Calculations on MgGa2SiN4 (I-42m) with r2SCAN yield a heat of formation of -1.0 eV per atom.

With r2SCAN, we obtain for BaPdSn (P21/c, No. 14) a heat of formation of -0.8 eV per atom.

With r2SCAN+rVV10, we obtain for Cs4In3AlSi2P8 (P21212, No. 18) a heat of formation of -0.6 eV per atom.

With r2SCAN+rVV10, we obtain for BaSr2Po3 (P-3m1, No. 164) a heat of formation of -1.8 eV per atom.

Calculations on Sr2Rh2Cu3 (C2/m, No. 12) with r2SCAN yield a heat of formation of -0.2 eV per atom.

Calculations on SmMg2H7 (P41212, No. 92) with r2SCAN yield a heat of formation of -0.4 eV per atom.

With r2SCAN, we obtain for LaMgIrZn2 (Imm2, No. 44) a heat of formation of -0.5 eV per atom.

With r2SCAN, we obtain for MnRh5 (Amm2, No. 38) a heat of formation of -0.1 eV per atom.

With r2SCAN, we obtain for CuInCr4S8 (R3m, No. 160) a heat of formation of -0.9 eV per atom.

Calculations on Sc6AlSnC2 (Fm-3m, No. 225) with r2SCAN yield a heat of formation of -0.8 eV per atom.

With r2SCAN, we obtain for YAuIn3 (I4mm) a heat of formation of -0.5 eV per atom.

With TPSS, we obtain for TiZrV2N4 (P3m1) a heat of formation of -1.3 eV per atom.

With LDA, we obtain for V3Mo3Si2 (R-3, No. 148) (2 + 2 superlattice) (remark: doubtful: it includes the strain energy of another functional's geometry) a heat of formation of -0.5 eV per atom.

Calculations on NaCa2NpO6 (R3, No. 146) with r2SCAN yield a heat of formation of -2.9 eV per atom.

With HSE06, we obtain for Sn2Re2STe7 (P3m1) (remark: doubtful: it includes the strain energy of another functional's geometry) a heat of formation of 0.1 eV per atom.

With vdW-DF3-opt2, we obtain for KTa2RuSe3 (P21/m, No. 11) a heat of formation of -0.8 eV per atom.

With r2SCAN, we obtain for YAgAu (Cmcm, No. 63) a heat of formation of -0.7 eV per atom.

With r2SCAN+U, we obtain for Ti2NbO5 (P-1, No. 2) a heat of formation of -3.0 eV per atom.

With r2SCAN, we obtain for TaV2Mo2 (R-3m, No. 166) a heat of formation of -0.1 eV per atom.

Calculations on rock-salt barium sulphide (Fm-3m, No. 225) with revPBE+D3 yield a heat of formation of -2.2 eV per atom. Measurements on BaS (Fm-3m) find a formation enthalpy of -2.38 eV/atom (298 K, thermochemical tables).

With r2SCAN, we obtain for Tm3Rh3Ga8 (Immm, No. 71) a heat of formation of -0.8 eV per atom.

With PET-MAD-S 1.6 (machine-learned potential), we obtain for Ag2CuNTe4 (P-421m, No. 113) a heat of formation of 0.3 eV per atom.

With PBEsol, we obtain for Hg2Ge2SeS (Pmm2, No. 25) (1 + 1 superlattice) a heat of formation of -0.1 eV per atom.

With r2SCAN, we obtain for Yb2GeS4 (P21/m, No. 11) a heat of formation of -1.5 eV per atom.